ScTaO4 (P-4m2) by PBE (remark: doubtful) -> effective mass of electrons 0.69 m0
AlB2-type VB2 (P6/mmm) by r2SCAN -> volume 7.8 Å3/atom; vs observed: volume = 7.82 Å³/atom (diffraction)